Compound, Space group, System, Theory, Remark, Result, measured
RuPtAl2, #123, -, r2SCAN meta-GGA, -, ΔE_hull 29 meV atom⁻¹; E_coh 5.77 eV/atom; D(E_F) 0.20 per eV per atom; unrenormalized Sommerfeld coefficient γ_0 1.84 mJ/(mol K²); mass density 10.63 g cm⁻³; formation energy per atom including spin-orbit coupling -0.963 eV/atom, -
Zr2PtAl3, #194, -, r2SCAN meta-GGA, -, ΔE_hull 0.0 meV atom⁻¹; E_coh 5.53 eV/atom; D(E_F) 0.56 per eV per atom; unrenormalized Sommerfeld coefficient γ_0 7.92 mJ/(mol K²); mass density 7.38 g cm⁻³; formation energy per atom including spin-orbit coupling -0.891 eV/atom, -
Ca2Ir2Sn3, #12, -, r2SCAN meta-GGA, -, ΔE_hull 58 meV atom⁻¹; E_coh 4.60 eV/atom; D(E_F) 0.36 per eV per atom; unrenormalized Sommerfeld coefficient γ_0 5.95 mJ/(mol K²); mass density 8.69 g cm⁻³; formation energy per atom including spin-orbit coupling -0.562 eV/atom, -
Zr4Ti2BSb2, #38, -1% biaxial strain in the (100) plane, PBEsol+DMFT, -, Sommerfeld coefficient γ 5.796 mJ/(mol K²), -
Th2RuCl2, R-3m, -, r2SCAN+rVV10, -, ΔE_hull 0.0 meV atom⁻¹; E_coh 5.94 eV/atom; D(E_F) 0.21 per eV per atom; unrenormalized Sommerfeld coefficient γ_0 2.40 mJ/(mol K²); mass density 7.65 g cm⁻³; formation energy per atom including spin-orbit coupling -1.534 eV/atom, -
AuAg, P-6m2, -, PET-OMAD-S (machine-learned potential), -, lowest zone-centre optic mode frequency (negative when imaginary) 63.41 cm-1; α_V/3 (300 K) 11.72 ppm/K; basal-plane linear expansion coefficient α_⊥ at 300 K 24.21 ppm/K; c-axis coefficient of thermal expansion (CTE) at 300 K -13.25 ppm/K; heat-capacity-weighted average of the mode Grüneisen parameters at 300 K 2.039; constant-pressure heat capacity (Cp) at 300 K 49.82 J/(mol K), "Au0.5Ag0.5 (alloy, Fm-3m): linear thermal expansion coefficient 16.4 10⁻⁶/K (273 to 373 K, weighing in water at several temperatures)"
amorphous Te0.77Sb0.12In0.11, -, -, r2SCAN+rVV10, a learned potential made the glass, vibrational entropy S_vib at 300 K 6.11 k_B per atom; E_ZPE 16.6 meV atom⁻¹, -
Ca2Zn, #140, -, r2SCAN meta-GGA, -, ΔE_hull 14 meV atom⁻¹; E_coh 2.04 eV/atom; D(E_F) 0.78 per eV per atom; unrenormalized Sommerfeld coefficient γ_0 5.49 mJ/(mol K²); mass density 2.60 g cm⁻³, -